Experiment gives CdTiO3 (Pnma) a band gap of 2.8 eV (powder, diffuse reflectance), a shear modulus of 98 GPa (perovskite, isotropic aggregate value), a longitudinal speed of sound of 7.22 km/s (perovskite structure, polycrystal, bulk density 6.331 g/cm3) and a transverse speed of sound of 3.99 km/s (perovskite, isotropic aggregate value). When orthorhombic CdTiO3 in Pnma, #62 is calculated with HSE06 hybrid DFT, the calculated minimum vertical band gap is 3.751 eV, the G_H is 101.1 GPa, the Hill-averaged Young's modulus is 262.1 GPa, the Voigt-Reuss-Hill Poisson ratio ν_VRH is 0.296, the aggregate compressional wave velocity V_P is 7.420 km s⁻¹ and the polycrystalline shear wave velocity is 3.991 km s⁻¹. We ran HSE06+D3 on an atomically thin sheet of ScOI in C2/m, #12 (2 layers) and found that its calculated minimum vertical band gap is 3.329 eV. We ran PBEsol+SOC on Ag2ZnSiSSe3 in Cm, #8 and found that its calculated minimum vertical band gap is 0.492 eV. We ran HSE06 hybrid DFT on Tl2GeI4 in I4/mmm, #139 and found that its calculated minimum vertical band gap is 0.940 eV. When Mg2AuInSe4 in Cm is calculated with HSE06 hybrid DFT, the calculated minimum vertical band gap is 0.759 eV. We ran HISS+SOC on the (11-20) surface of InAlAsSb in P3m1 (10.8 Å film) and found that its calculated minimum vertical band gap is 1.714 eV. When ordered Sc0.5Ga0.5N in P3m1, #156 is calculated with HSE06 hybrid DFT, the calculated minimum vertical band gap is 3.358 eV. We ran DD-RSH-CAM on KCaBiI6 in P312 (+0.8% biaxial strain in the (0001) plane) and found that its calculated minimum vertical band gap is 4.569 eV. When Fe2GaV in Fm-3m, #225 (-1.5% biaxial strain in the (001) plane) is calculated with HSE06 hybrid DFT, the calculated minimum vertical band gap is 1.661 eV, the strain energy E_s is 8.158 meV atom⁻¹ and the mean biaxial stress (tension positive) is -7.884 GPa. When Ba2LaTaO6 in I4/m, #87 is calculated with RS-DDH, the calculated minimum vertical band gap is 5.839 eV. When GaAl2As3 in I-4m2 (+1% uniaxial strain along [001]) is calculated with r2SCAN meta-GGA, the calculated minimum vertical band gap is 1.739 eV. We ran rVV10 on InAlPAs in Pmm2 (on the lattice of InGaPAs) and found that its calculated minimum vertical band gap is 0.564 eV. We ran HISS on Be2Cd2S3Se in P3m1, #156 and found that its calculated minimum vertical band gap is 2.444 eV. We ran LC-ωPBE on AgHg2BSe4 in I-4, #82 (+1.6% biaxial strain in the (001) plane) and found that its calculated minimum vertical band gap is 4.949 eV. When zircon-type YbAsO4 (+3% uniaxial strain along [001]) is calculated with HSE06 hybrid DFT (remark: 4f levels left out), the calculated minimum vertical band gap is 5.807 eV, the strain energy E_s is 9.120 meV atom⁻¹ and the tension-positive uniaxial stress is 7.611 GPa. We ran GFN1-xTB (tight binding) on TiSi3C4 in P3m1, #156 (+0.8% uniaxial strain along [1-100]) and found that its calculated minimum vertical band gap is 0.936 eV. When Sn3MgO4 in Amm2 (+1.5% shear strain between [010] and [100]) is calculated with DD-RSH-CAM, the calculated minimum vertical band gap is 3.381 eV. When Sc2InAlN4 in P2/m, #10 (+2.4% uniaxial strain along [100]) is calculated with HSE06 hybrid DFT, the calculated minimum vertical band gap is 2.755 eV. We ran r2SCAN+D3(BJ)-ATM on Cs2GeF2Cl4 in I4/mmm (+1% biaxial strain in the (001) plane) and found that its calculated minimum vertical band gap is 3.694 eV. We ran DD-r2SCANH on MgHgZnSe3 in Imm2, #44 (on the lattice of MgHgZnS3) and found that its calculated minimum vertical band gap is 2.261 eV. We ran r2SCAN+D3(BJ) on K2CaPbI6 in Fm-3m and found that its calculated minimum vertical band gap is 3.553 eV. We ran HSE06 hybrid DFT on a (11-20)-oriented FrK2H3 surface in P-3m1, #164 (6.2 Å film) and found that its calculated minimum vertical band gap is 2.998 eV. When a (001)-oriented Li2O surface in P42/mnm, #136 (10.7 Å film) is calculated with EV93, the calculated minimum vertical band gap is 3.063 eV. In the lab, Ga2Se3 (α, sphalerite, F-43m) shows a smallest direct gap of 2.1 eV. When orthorhombic Ga2Se3 in Imm2 is calculated with HSE06 hybrid DFT, the calculated minimum vertical band gap is 1.720 eV. Measurements on unstrained ZnSiP2 (I-42d) find a smallest direct gap of 2.96 eV (300 K, electroreflectance). We ran HSE06 hybrid DFT on chalcopyrite ZnSiP2 (-1% uniaxial strain along [110]) and found that its calculated minimum vertical band gap is 2.078 eV, its strain energy E_s is 0.923 meV atom⁻¹ and its tension-positive uniaxial stress is -1.499 GPa. We ran CAM-B3LYP on Sr3Ti2PbO9 in P-3m1, #164 and found that its calculated minimum vertical band gap is 7.449 eV. When Cs4RbCuSb2 in R-3m, #166 (+2% uniaxial strain along [1-100]) is calculated with HSE06 hybrid DFT, the calculated minimum vertical band gap is 1.489 eV, the strain energy E_s is 0.320 meV atom⁻¹ and the tension-positive uniaxial stress is 0.109 GPa. When WSO6 in Cmmm, #65 is calculated with PBE0@PBE, the calculated minimum vertical band gap is 3.517 eV.